First-principles data

We ran r2SCAN on ZnCo2Si in Fm-3m, No. 225 and found that its largest local moment is 0.63 μB, its saturation magnetisation μ_0M_s is 0.00 T, its magnitude of the spin polarisation P at the Fermi energy is 0.0 % and its min(E_non-FM) − E_FM is -30 meV per magnetic atom.
We ran r2SCAN on NiLi2H2 in I4/mmm, No. 139 (remark: the magnetic order is undecided) and found that its largest local moment is 0.25 μB, its saturation magnetisation μ_0M_s is 0.03 T, its magnitude of the spin polarisation P at the Fermi energy is 8 % and its min(E_non-FM) − E_FM is 1 meV per magnetic atom.
When inverse spinel TiCo2O4 in Imma, No. 74 is calculated with PBE, the largest local moment is 2.22 μB, the saturation magnetisation μ_0M_s is 0.03 T, the magnitude of the spin polarisation P at the Fermi energy is 20 % and the min(E_non-FM) − E_FM is -67 meV per magnetic atom. In experiments on TiCo2O4 (alloy, Fd-3m), the ordered moment is 2.11 μB (for Co, 1.6 K, neutron powder diffraction).
When VMn2F6 in P42/mnm, No. 136 is calculated with r²SCAN+U+rVV10, the largest local moment is 4.25 μB, the saturation magnetisation μ_0M_s is 0.00 T and the min(E_non-FM) − E_FM is -13 meV per magnetic atom.
When Co4MgY in F-43m, No. 216 is calculated with r2SCAN, the largest local moment is 1.72 μB, the saturation magnetisation μ_0M_s is 0.75 T, the magnitude of the spin polarisation P at the Fermi energy is 65 % and the min(E_non-FM) − E_FM is 64 meV per magnetic atom. In the lab, Co4MgY (F-43m) shows an ordered moment of 1 μB (for Co, spontaneous magnetization per Co atom).
We ran r²SCAN+U on U2CeO7 in Imm2, No. 44 and found that its largest local moment is 0.88 μB, its saturation magnetisation μ_0M_s is 0.00 T and its min(E_non-FM) − E_FM is -2 meV per magnetic atom.
We ran r²SCAN+U on FeCuLi2F6 in P1, No. 1 and found that its largest local moment is 3.49 μB, its saturation magnetisation μ_0M_s is 0.00 T and its min(E_non-FM) − E_FM is -7 meV per magnetic atom.
We ran r2SCAN on CoCl2·2H2O in Immm, No. 71 and found that its largest local moment is 2.46 μB, its saturation magnetisation μ_0M_s is 0.00 T and its min(E_non-FM) − E_FM is -95 meV per magnetic atom. Experimentally, CoH4(ClO)2 (C2/m) has an ordered moment of 3.3 μB (single crystal, for Co, neutron diffraction) and a saturation moment per atom of 0.3333 μB (in a saturating field, 4 K, magnetization).
When KVO2 in Pbca is calculated with r²SCAN+U (remark: the magnetic order is undecided), the largest local moment is 1.49 μB and the saturation magnetisation μ_0M_s is 0.37 T.
When MnAgF4 in P-1, No. 2 is calculated with r²SCAN+U+rVV10 (remark: the magnetic order is undecided), the largest local moment is 3.28 μB, the saturation magnetisation μ_0M_s is 0.63 T and the min(E_non-FM) − E_FM is 0.0 meV per magnetic atom.
We ran r²SCAN+U on Ni2CdO3 in P21/m, No. 11 and found that its largest local moment is 1.68 μB, its saturation magnetisation μ_0M_s is 0.00 T and its min(E_non-FM) − E_FM is -42 meV per magnetic atom.
When TaEuO2N in P4/mbm, No. 127 is calculated with r2SCAN (remark: the magnetic order is undecided), the largest local moment is 6.60 μB, the saturation magnetisation μ_0M_s is 0.00 T, the magnitude of the spin polarisation P at the Fermi energy is 0.0 % and the min(E_non-FM) − E_FM is -1 meV per magnetic atom.
We ran r2SCAN on Mn3Ba3O7 in C2/c, No. 15 and found that its largest local moment is 3.03 μB, its saturation magnetisation μ_0M_s is 0.00 T and its min(E_non-FM) − E_FM is -83 meV per magnetic atom.
When MnCuBaO3 in C2/c, No. 15 is calculated with r2SCAN, the largest local moment is 3.13 μB, the saturation magnetisation μ_0M_s is 0.00 T and the min(E_non-FM) − E_FM is -17 meV per magnetic atom.
When NpCuFrTe3 in Cmcm, No. 63 is calculated with r²SCAN+rVV10 (remark: the magnetic order is undecided), the largest local moment is 3.27 μB, the saturation magnetisation μ_0M_s is 0.00 T and the min(E_non-FM) − E_FM is -1 meV per magnetic atom.
We ran r²SCAN+rVV10 on Rb2CrSe2 in Ibam and found that its largest local moment is 3.33 μB, its saturation magnetisation μ_0M_s is 0.00 T and its min(E_non-FM) − E_FM is -43 meV per magnetic atom.
When In8Co16Zr7Sc in Fm-3m, No. 225 is calculated with r2SCAN, the largest local moment is 1.45 μB, the saturation magnetisation μ_0M_s is 0.00 T, the magnitude of the spin polarisation P at the Fermi energy is 0.0 % and the min(E_non-FM) − E_FM is -131 meV per magnetic atom.
We ran r²SCAN+rVV10 on ordered TaTe0.5Se1.5 in P3m1, No. 156 (remark: the magnetic order is undecided) and found that its largest local moment is 0.40 μB, its saturation magnetisation μ_0M_s is 0.13 T, its magnitude of the spin polarisation P at the Fermi energy is 25 % and its min(E_non-FM) − E_FM is 1 meV per magnetic atom.
When Ta2TiO6 in C2/m, No. 12 is calculated with r²SCAN+U, the largest local moment is 0.66 μB and the saturation magnetisation μ_0M_s is 0.00 T.
When ULaSb2S2 in P4/nmm, No. 129 is calculated with r2SCAN (remark: the magnetic order is undecided), the largest local moment is 2.54 μB, the saturation magnetisation μ_0M_s is 0.21 T, the magnitude of the spin polarisation P at the Fermi energy is 56 % and the min(E_non-FM) − E_FM is 0.0 meV per magnetic atom.
When RuTiMn2O6 in Ibca, No. 73 is calculated with r²SCAN+U, the largest local moment is 4.07 μB, the saturation magnetisation μ_0M_s is 0.84 T, the magnitude of the spin polarisation P at the Fermi energy is 100 % and the min(E_non-FM) − E_FM is 4 meV per magnetic atom.
We ran r2SCAN on CuSr2Si2O7 in P-421m, No. 113 and found that its largest local moment is 0.69 μB, its saturation magnetisation μ_0M_s is 0.00 T and its min(E_non-FM) − E_FM is -4 meV per magnetic atom.
We ran r2SCAN on FeVSbO6 in P42nm and found that its largest local moment is 3.89 μB, its saturation magnetisation μ_0M_s is 0.00 T and its min(E_non-FM) − E_FM is -41 meV per magnetic atom.
We ran r2SCAN on CsNiSn2O6 in C2/m (remark: the magnetic order is undecided) and found that its largest local moment is 1.63 μB, its saturation magnetisation μ_0M_s is 0.07 T and its min(E_non-FM) − E_FM is 0.0 meV per magnetic atom.
When Tl6Co2Mg3Rb in P6/mmm, No. 191 is calculated with r2SCAN, the largest local moment is 1.53 μB, the saturation magnetisation μ_0M_s is 0.00 T, the magnitude of the spin polarisation P at the Fermi energy is 0.0 % and the min(E_non-FM) − E_FM is -31 meV per magnetic atom.
When OsPb2CaO6 in P21/c, No. 14 is calculated with r²SCAN+rVV10, the largest local moment is 0.96 μB, the saturation magnetisation μ_0M_s is 0.17 T, the magnitude of the spin polarisation P at the Fermi energy is 100 % and the min(E_non-FM) − E_FM is 33.8 meV per magnetic atom.
We ran PBE on Eu2SeS in R-3m and found that its largest local moment is 6.75 μB, its saturation magnetisation μ_0M_s is 1.52 T, its magnitude of the spin polarisation P at the Fermi energy is 82 % and its min(E_non-FM) − E_FM is 11 meV per magnetic atom.
We ran r2SCAN on InZnMn6C2 in Fm-3m, No. 225 and found that its largest local moment is 3.07 μB, its saturation magnetisation μ_0M_s is 0.00 T, its magnitude of the spin polarisation P at the Fermi energy is 0.0 % and its min(E_non-FM) − E_FM is -22 meV per magnetic atom.
We ran r²SCAN+U on PtNiRb2F6 in P4/mmm, No. 123 and found that its largest local moment is 1.71 μB and its saturation magnetisation μ_0M_s is 0.00 T.
We ran PBE on RbFe2Te3 in Cmcm and found that its largest local moment is 2.72 μB, its saturation magnetisation μ_0M_s is 0.00 T and its min(E_non-FM) − E_FM is -225 meV per magnetic atom.
We ran r²SCAN+rVV10 on Mn2TiK4As4 in P-42c, No. 112 and found that its largest local moment is 4.17 μB, its saturation magnetisation μ_0M_s is 0.00 T and its min(E_non-FM) − E_FM is -174 meV per magnetic atom.
We ran r²SCAN+rVV10 on Fe2PbSe4 in I422, No. 97 and found that its largest local moment is 3.31 μB, its saturation magnetisation μ_0M_s is 0.00 T and its min(E_non-FM) − E_FM is -504 meV per magnetic atom.